Reported measurements

In the laboratory, Mg3Bi2 (P-3m1, 298 K) shows a formation enthalpy of -150 kJ/mol.
According to lab measurements, Cu3Se2 (P-421m, powder, 298.15 K) has a formation enthalpy of -94.6 kJ/mol.
In the laboratory, Hg2N6 (P21/c) shows a formation enthalpy of 592 kJ/mol.
In the laboratory, HfPt (Cmcm) shows a formation enthalpy of -226 kJ/mol.
In the laboratory, Cs2NpCl6 (P-3m1, 298 K) shows a formation enthalpy of -1960 kJ/mol.
In the laboratory, AgBr (Fm-3m, at 298 K, from a thermochemical table) shows a formation enthalpy of -100 kJ/mol.
According to lab measurements, TiFe (Pm-3m, at 298 K, by solution calorimetry) has a formation enthalpy of -45 kJ/mol.
In the laboratory, FeAl2O4 (Fd-3m, 298 K) shows a formation enthalpy of -1995 kJ/mol.
In the laboratory, Sc2Co (I4/mcm, powder) shows a formation enthalpy of -80.09 kJ/mol.
In the laboratory, GaRh (Pm-3m, by direct synthesis calorimetry) shows a formation enthalpy of -146 kJ/mol.
According to lab measurements, GdOF (R-3m, powder, 298 K) has a formation enthalpy of -1201 kJ/mol.
According to lab measurements, Cs3Na(MoO4)2 (P-3m1, powder, glaserite type, 298.15 K) has a formation enthalpy of -3000 kJ/mol.